| compound | space group | system | theory | volume [Å³ per atom] | experiment |
|---|---|---|---|---|---|
| tetragonal FeSn4 | I4/mmm, no. 139 | - | r²SCAN | 24.0 | - |
| Mg2CrTi3S8 | R-3m | - | r²SCAN | 19.7 | - |
| tetragonal Cu2LaO4Sb2Se2 | I4/mmm, no. 139 | - | r2SCAN+rVV10 | 16.6 | - |
| rhombohedral Al2Be3C3 | R-3m, no. 166 | - | r²SCAN | 8.8 | - |
| NASICON-type MgO24P6Ti4 | - | - | HSE06 | 12.5 | - |
| monoclinic Hf2S6Ti | C2/m, no. 12 | - | MACE-MPA-0+D3(BJ) (machine-learned potential) | 20.7 | - |
| monoclinic LiO8V3 | P21/m, no. 11 | - | r²SCAN | 11.2 | volume 11.48 Å³/atom (diffraction) |
| chalcopyrite As2SnZn | - | - | PET-OMAD-S (machine-learned potential) | 25.1 | volume 25.04 Å³/atom (diffraction) |
| HP1-S2Si | - | - | PET-OMat-S+D3(BJ) (machine-learned potential) | 22.3 | S2Si (I-42d): volume 21.34 Å³/atom (diffraction) |
| Rb2KUBr8 | P2/m | - | r2SCAN+U | 44.6 | - |
| monoclinic Co2Ni8Pt | C2/m, no. 12 | - | r²SCAN | 11.1 | - |
| tetragonal AlBrO4Sb2 | P4/mmm, no. 123 | - | LDA | 13.8 | - |
| orthorhombic NaCHN4·H2O | Pmma, no. 51 | - | r2SCAN+rVV10 | 10.0 | volume 10.64 Å³/atom (diffraction) |
| orthorhombic Ag5Ni2Pt2 | Immm, no. 71 | - | PBEsol | 14.9 | - |
| CaCu5-type LaNi5 | - | - | r²SCAN | 14.0 | volume 14.42 Å³/atom (diffraction) |
| monoclinic BaC | C2/m, no. 12 | without spin polarization | r²SCAN | 34.7 | - |
| monoclinic MgN3O9 | Cc, no. 9 | - | r²SCAN | 13.5 | - |
| tetragonal ordered Hf0.5Zr0.5In3 | P4/mmm, no. 123 | - | PBEsol | 21.6 | - |
| tetragonal Al2HfRu | I-4m2, no. 119 | - | LDA | 15.1 | - |
| tetragonal Al3As2CuSe2 | P-4m2, no. 115 | - | r²SCAN | 22.2 | - |
| TiSnPt2S8 | C2/m | - | PET-OMAD-S+D3(BJ) (machine-learned potential) | 19.0 | - |
| monoclinic Br2Cl4Cs2Hf | C2/m, no. 12 | - | r²SCAN | 33.1 | - |
| monoclinic Co5Cu | P2/m, no. 10 | biaxially strained by +1.5% in the (010) plane | PBEsol | 10.7 | - |
| cubic BIrNi | F-43m, no. 216 | - | r²SCAN | 10.8 | - |